Computed values

With HSE06, we obtain for orthorhombic BaZn₂F₇ (barium zinc fluoride) (space group Cmmm) a largest sphere-integrated F moment magnitude of 0.29 μ_B and a largest sphere-integrated Zn moment magnitude of 0.11 μ_B.
With HSE06, we obtain for monoclinic KCaCoCl₅ (potassium calcium cobalt chloride) (space group C2/c) a largest sphere-integrated Co moment magnitude of 2.61 μ_B.
With HSE06, we obtain for tetragonal Sr₂Ti₂As₂OF₂ (space group I4/mmm) a largest sphere-integrated Ti moment magnitude of 0.54 μ_B.
With HSE06, we obtain for triclinic C₇H₁₄MnO₁₂ (space group P1̄) a largest sphere-integrated Mn moment magnitude of 4.25 μ_B.
With HSE06, we obtain for monoclinic CaLa₅N₆ (calcium lanthanum nitride) (space group C2/m) a largest sphere-integrated N moment magnitude of 0.23 μ_B.
Calculations on Ti5Te8 (space group C2/m) with HSE06 yield a largest sphere-integrated Ti moment magnitude of 0.83 μ_B.
Calculations on trigonal Ba₄FeRh₂O₉ (barium iron rhodium oxide) (space group P321) with HSE06 yield a largest sphere-integrated Fe moment magnitude of 4.01 μ_B, a largest sphere-integrated Rh moment magnitude of 0.40 μ_B and a largest sphere-integrated O moment magnitude of 0.14 μ_B.
With HSE06, we obtain for monoclinic NaNi₂(SeO₄)₂(OH)·H₂O (space group Cm) a largest sphere-integrated Ni moment magnitude of 1.72 μ_B.
With HSE06, we obtain for FeI3Cl4 (space group Imm2) a largest sphere-integrated Fe moment magnitude of 3.90 μ_B and a largest sphere-integrated Cl moment magnitude of 0.16 μ_B.
With HSE06, we obtain for orthorhombic BaMn₃(PO₄)₃ (space group Imma) a largest sphere-integrated Mn moment magnitude of 4.26 μ_B.
Calculations on CaLaMn2O6 (space group P21/m) with HSE06 yield a largest sphere-integrated Mn moment magnitude of 3.14 μ_B. Experiment gives La0.5Ca0.5MnO3 (alloy, Pnma) an ordered moment of 2.02 μB (100 K, devitrified CE-type antiferromagnetic phase, same for Mn3+ and Mn4+, cooled in 7 T, warmed in 3 T, neutron diffraction).
With HSE06, we obtain for monoclinic ordered Ba₀.₁₂₅Sr₀.₈₇₅MoO₃ (space group P2) a largest sphere-integrated Mo moment magnitude of 0.97 μ_B.
Calculations on triclinic Co₂Fe₃Sb(PO₄)₆ (space group P1) with HSE06 yield a largest sphere-integrated Fe moment magnitude of 4.07 μ_B and a largest sphere-integrated Co moment magnitude of 2.69 μ_B.
Calculations on monoclinic Mg₂VBr₆ (magnesium vanadium bromide) (space group C2/m) with HSE06 yield a largest sphere-integrated V moment magnitude of 2.58 μ_B.
Calculations on natisite-type lithium vanadyl silicate with HSE06 yield a largest sphere-integrated V moment magnitude of 0.71 μ_B. Experimentally, it has an ordered moment of 0.63 μB (for V, 1.44 K, neutron powder diffraction).
With HSE06, we obtain for orthorhombic LaBiMn₂O₆ (lanthanum bismuth manganese oxide) (space group Pmc2₁) a largest sphere-integrated Mn moment magnitude of 3.35 μ_B.